First-principles data

Calculations on holes in ZnInGaO₄ (Cmcm) with r2SCAN + spin-orbit coupling yield a maximum power factor per unit relaxation time (PF/τ) at room temperature of 19 ×10¹⁰ W/(m K² s), a maximum power factor per unit relaxation time (PF/τ) at 600 K of 42 ×10¹⁰ W/(m K² s) and a maximum power factor per unit relaxation time (PF/τ) at 900 K of 56 ×10¹⁰ W/(m K² s). With r²SCAN, we obtain for LiCePO (P4/nmm) a nearest-neighbour Ce–O distance of 2.32 angstrom and a nearest-neighbour Li–P distance of 2.51 angstrom. Calculations on Ba₃Th₂UN₆ (C2/m) with r²SCAN yield a bare plasma frequency ω_pl of 2.33 eV, an rms band velocity at the Fermi level of 4.35 ×10⁵ m/s, a ρ·λ of 40.8 ×10⁻¹⁶ Ω m², an ω_p,min of 1.99 eV, a highest plasma frequency ω_p in any direction of 2.64 eV and a figure of merit ρλ along the optimal transport axis of 33.4 ×10⁻¹⁶ Ω m². With r2SCAN + spin-orbit coupling, we obtain for Sr3GaSb3 (P21/c) a SOC-corrected r2SCAN band gap of 0.40 eV. Calculations on CmOBr (P4/nmm) with r2SCAN+rVV10 yield an abs(m_s) on Cm (SOC) of 6.17 μB. With r²SCAN, we obtain for Li₂GeSiSe₄ (Pmn2₁) a heat of formation of -0.79 eV atom⁻¹. Calculations on ZnAlCrO4 (Imma) with r2SCAN+U yield a root mean square displacement (RMSD) of Zn along the crystallographic a axis at 298 K of 0.067 angstrom, a root mean square displacement (RMSD) of Zn along the crystallographic b axis at 298 K of 0.067 angstrom, an rms vibrational amplitude of zinc in the c direction at 298 K of 0.066 angstrom, a root mean square displacement (RMSD) of Al along the crystallographic a axis at 298 K of 0.056 angstrom, a root mean square displacement (RMSD) of Al along the crystallographic b axis at 298 K of 0.062 angstrom and an rms vibrational amplitude of aluminum in the c direction at 298 K of 0.058 angstrom. Calculations on Sn substituting for Cu (site 1 of 2) in Cu3AsS4 (I-42m) (1 in 12) with r²SCAN yield a ΔE_sub of 1.07 eV. Calculations on Ti₂IrPd (P4/mmm) with r²SCAN yield a CIE L* of 76, a CIE a* of 3, a b* of -1 and a C*_ab of 3. Calculations on BaGa₂Sb₂O₇ (R32) with r²SCAN (remark: signs depend on the cell's orientation) yield a frequency-doubling coefficient d11 of -2.93 pm/V. Calculations on Sc₂GeO₅ (C2/c) with DD-r2SCANH yield a calculated direct band gap of 7.538 eV. With r2SCAN+rVV10 shifted to the HSE06 gap, we obtain for Rb₃ScCl₆ (Fm3̄m) a zero-frequency electronic refractive index of 1.61, an electronic part of the relative permittivity (ε_el) of 2.59, a refractive index at 589 nm of 1.63, an Abbe number V_d of 39, an E_onset (direct absorption, α = 1/μm) of 5.97 eV and a calculated absorption onset energy minus bandgap of 0.22 eV. With r2SCAN+rVV10, we obtain for TlCdZnCl₅ (C2/c) a principal EFG component V_zz at the Tl site of 11.0 ×10²¹ V/m², a (V_xx − V_yy)/V_zz at the Tl site of 0.02, a principal EFG component V_zz at the Cd site of -9.17 ×10²¹ V/m², a (V_xx − V_yy)/V_zz at the Cd site of 0.28, a principal EFG component V_zz at the Zn site of -1.38 ×10²¹ V/m² and a (V_xx − V_yy)/V_zz at the Zn site of 0.48. With r2SCAN+U, we obtain for MgMn₅Cr(PO₄)₆ (P1) an average Bader charge of Mg of 1.78 e, an average Bader charge of Mn of 1.82 e, an average Bader charge of Cr of 2.00 e, an average Bader charge of P of 3.89 e and an average Bader charge of O of -1.51 e. Calculations on MgFe₃C (R3̄m) with r²SCAN yield a C11 of 271 GPa, a C12 of 80.5 GPa, a C13 of 82.4 GPa, a C33 of 226 GPa, a C44 of 91.6 GPa and a C14 of 19.0 GPa. When ThSb (Fm-3m) is measured, the bulk modulus is 84 GPa (high-pressure X-ray diffraction). Calculations on ThSb (Fm-3m) with r2SCAN+rVV10 yield a bulk modulus B of 87 GPa. Calculations on LaInCl₄ (Pnma) with r2SCAN+rVV10 yield a V/N of 26.6 Å³/atom. With r2SCAN+rVV10, we obtain for Cs2AgAlF6 (Fm-3m) a V/N of 16.1 Å³/atom. Calculations on ZrTaN (P4/nmm) with r²SCAN yield a product of resistivity and electron mean free path along the c direction of 14.59 10⁻¹⁶ Ω m². Calculations on PtAsTe (P2₁3) with r²SCAN yield a G of 46.5 GPa, a Young modulus of 123 GPa, a Poisson coefficient of 0.32, a volumetric mass density of 10.2 g/cm3, a hydrostatic bulk modulus of 115 GPa and a universal anisotropy index A^U of 0.15. Calculations on KMgCl3 (P4/mbm) with r²SCAN yield an electronic part of the relative permittivity (ε_el) of 2.67, an ionic dielectric constant of 7.57, an index of refraction (n) of 1.63, a n_max − n_min of 0.003, a sub-gap reflectivity R of 0.058 and an optical polarizability of 10.3 Å³ per formula unit. When Sc2O3 (Ia-3) is measured, the thermal conductivity is 18 W/(m K) (single crystal, undoped). With Boltzmann equation in r2SCAN, we obtain for cubic Sc₂O₃ (Ia3̄) (temperature: 300) a lattice thermal conductivity (κ_xx + κ_yy + κ_zz)/3 at room temperature in r2SCAN of 14.2 W/(m·K), a lattice thermal conductivity along the least conductive direction at room temperature (BTE, r2SCAN) of 14.22 W/(m·K), a highest-to-lowest directional ratio of lattice thermal conductivity κ_l at room temperature obtained by solving the BTE with r2SCAN force constants of 1.00, an average phonon linewidth-to-frequency ratio at room temperature from the Boltzmann transport equation with r2SCAN of 1.15 % and a Wigner coherence term as a fraction of the total lattice thermal conductivity at room temperature (r2SCAN, Boltzmann transport) of 8.81 %. With r2SCAN+U, we obtain for Li2MnSiO4 (Pnma) a number of electrons in occupied 3d states per Mn atom of 5.2, a mean energy of the filled manganese 3d states measured from the valence band edge of -1.94 eV, a number of electrons in occupied 3p states per Si atom of 0.9, a mean energy of the filled silicon 3p states measured from the valence band edge of -4.76 eV, a number of electrons in occupied 2p states per O atom of 5.3 and a mean energy of the filled oxygen 2p states measured from the valence band edge of -3.20 eV. Calculations on YCo₃Sn₂ (P6/mmm) with r²SCAN yield a number of electrons in occupied 4d states per Y atom of 2.2, an occupied Y 4d band centre relative to E_F of -2.13 eV, a number of electrons in occupied 3d states per Co atom of 7.9, an occupied Co 3d band centre relative to E_F of -2.05 eV, a number of electrons in occupied 5s states per Sn atom of 1.3 and an occupied Sn 5s band centre relative to E_F of -8.42 eV.